Calculated properties

formula, symmetry, system, experimental value, method, remark, result
Na2NiP, P4/nmm, -, -, r²SCAN, -, D_calc 2.62 g/cc; formation energy ΔEcp relative to the most competing phases 88 meV/atom; cohesive energy of the solid 2.92 eV per atom; electronic density of states at the Fermi level N(EF) 0.54 per eV per atom
dolomite (CaMgC2O6), -, at 6 GPa, "CaMgC2O6 (R-3): thermal conductivity 5.1 W/(m K) (polycrystal, 308 K, measured on a machined disk); CaMgC2O6 (dolomite, R-3) at ambient pressure: thermal conductivity 4.7 W/(m K) (single crystal, in the basal plane, 298 K), thermal conductivity 4.3 W/(m K) (single crystal, along c, 298 K)", GGA-PBEsol, -, "min. optical phonon freq. at Γ (imag. as negative) 134.9 cm⁻¹; κl,avg (300 K) 7.449 W/mK; lattice thermal conductivity κ⊥ (normal to c) at 300 K 7.884 W/mK; lattice contribution to the c-axis thermal conductivity at 300 K 6.578 W/mK; Tr(κL)/3 at 300 K with zero isotopic mass variance 7.488 W/mK"
Cs4PdSn4, P42/n, -, -, HSE06, -, calculated energy band gap 1.2 eV
PbZnSe2, P-4m2, at the lattice parameters of CdZnSe2, -, LDA, -, min. optical phonon freq. at Γ (imag. as negative) -52.43 cm⁻¹
beta-Mg2Si, -, under biaxial strain of -1% in the (110) plane, unstrained Mg2Si (Fm-3m): volume 21.34 Å³/atom (diffraction), GGA-PBEsol, -, volume 21 A^3/atom
Hf2CO, R3m, -, -, SevenNet-0 (machine-learned potential), doubtful: it relaxed to a cell whose proportions differ from the given one's by over 8%, bulk modulus 173 GPa
Pd5CdSe, P4/mmm, -, -, r²SCAN, -, shear modulus 46 GPa; E-modulus 126 GPa
AsO2F, C2/m, -, -, r²SCAN, -, calculated energy band gap 3.6 eV
Sr(SeCN)2, C2/c, -, -, r2SCAN+rVV10, -, εs 7
ordered PbAu2Se0.5S1.5, C2, -, -, r2SCAN+rVV10, -, volume 24 A^3/atom
CsCrI3, C2/c, -, -, r2SCAN+rVV10, or more, effective electron mass mn* in the direction of largest mass 50 m_e
Lu2OF4, Pmma, -, -, r²SCAN, -, D_calc 6.57 g/cc; formation energy ΔEcp relative to the most competing phases 131 meV/atom; cohesive energy of the solid 6.31 eV per atom